## TcIrSrO6 (P-31c, #163)
r2SCAN meta-GGA results
calculated band gap: 0.00 eV

## Pb2RaCl6 (P321, #150)
vdW-DF-cx results
formation energy: -1.75 eV/atom

## GaP:Be (N_Be = 10^18.7 cm⁻³, T_growth = 1000 °C, anion share = 0.5)
r²SCAN results
log10 of the holes per cm³: 18.69
acceptor level: 0.0392 eV
supersaturation: -0.823 eV

## CuAgTl2Te2 (P-4m2, #115)
r2SCAN meta-GGA results
density: 8.13 g/cm³
cohesive energy: 2.76 eV/atom

## antifluorite Li2S (Fm-3m)
DFT (PBEsol) results
mean lattice thermal conductivity at 300 K: 13.48 W/(m K)
mean lattice thermal conductivity at 300 K with a single isotope of each element: 14.06 W/(m K)

## cubic copper diselenide
PET-OMAD-S (machine-learned potential) results
volume: 18.4 Å³/atom
experiment: CuSe2 (Pnnm): volume = 20.40 Å³/atom (diffraction)

## Ga7Ni7C (P-1, #2), without spin polarization
r2SCAN meta-GGA results
volume: 11.9 Å³/atom

## MnCoCu2S4 (I-4, #82)
r2SCAN meta-GGA results
density: 4.27 g/cm³
energy above competing phases: 47 meV/atom
cohesive energy: 3.99 eV/atom
states at Fermi level: 0.44 per eV per atom

## Ba2Pd4Ag3In3 (Pmm2)
r2SCAN meta-GGA results
density: 8.37 g/cm³
cohesive energy: 3.50 eV/atom
states at Fermi level: 0.56 per eV per atom

## RuP3 (P-1, #2)
HSE06 hybrid DFT results
calculated band gap: 1.97 eV

## ZrCoBi (F-43m)
r2SCAN meta-GGA results
calculated band gap: 1.14 eV

## Zr2VCN2 (I4mm)
PET-OMAD-S (machine-learned potential) results
lowest optical phonon at the zone centre (negative if imaginary): 97.98 cm⁻¹

## KGdC2O6 (C2/c, #15)
r2SCAN meta-GGA results
density: 3.93 g/cm³
cohesive energy: 6.01 eV/atom

## BiSbSe2I2 (P21/m, #11), two-dimensional structure, 1-layer-thick film
PET-OMat-S+D3(BJ) (machine-learned potential) results
cleavage energy: 0.35 J/m2

## Sn2PdBa5 (Fmmm, #69)
r2SCAN meta-GGA results
density: 5.22 g/cm³
energy above competing phases: 64 meV/atom
cohesive energy: 3.26 eV/atom
states at Fermi level: 0.61 per eV per atom

## zinc-blende indium monophosphide (F-43m, #216), +1.5% equibiaxial strain in (111)
GLLB-SC results
calculated smallest direct gap: 1.189 eV
experiment: unstrained InP (F-43m): band gap = 1.34 eV (298 K)

## WVCO (R3m, #160)
LAK results
density of states within about 0.2 eV of the Fermi level: 0.497 states/eV per atom
mean Fermi velocity: 3.985 10⁵ m/s

## ZrLu2B6 (R-3m, #166)
TPSS results
remark: doubtful: it includes the strain energy of another functional's geometry
formation energy: -0.90 eV/atom

## OsCoFeSi (F-43m, #216)
r2SCAN meta-GGA results
magnetic moment: 1.25 μB/atom

## ScCsBr3 (P63/mmc, #194)
r2SCAN meta-GGA results
formation energy: -1.94 eV/atom

## BiAsTe2Se (R3m)
r²SCAN+rVV10 results
lowest optical vibration at Γ: 48 cm⁻¹
highest vibration at Γ, with the longitudinal shift: 196 cm⁻¹
mean frequency of the polar vibrations: 56 cm⁻¹

## Sc2AlN3 (P-3m1)
DFT (PBEsol) results
shear modulus (Hill average): 160.3 GPa
Young's modulus (Hill average): 388.9 GPa
elastic constant C11: 455.0 GPa
elastic constant C12: 123.3 GPa
elastic constant C13: 97.42 GPa

## rock-salt yttrium monosulphide (Fm-3m, #225), pressure: 1.5 GPa
DFT-LDA results
density of states within about 0.2 eV of the Fermi level: 0.419 states/eV per atom
mean Fermi velocity: 9.352 10⁵ m/s
shear modulus (Hill average): 54.64 GPa
Young's modulus (Hill average): 142.0 GPa
elastic constant C11: 298.0 GPa
elastic constant C12: 27.68 GPa
experiment: YS (Fm-3m) at ambient pressure: Young's modulus = 125.5 GPa (single crystal, isotropic average of ultrasonic single-crystal elastic constants), C11 = 250 GPa, C12 = 20 GPa; YS (NaCl type, Fm-3m) at ambient pressure: shear modulus = 48.88 GPa (polycrystal)

## W (Im-3m)
DFT (PBE) results
bulk modulus: 306 GPa
experiment: bulk modulus = 312 GPa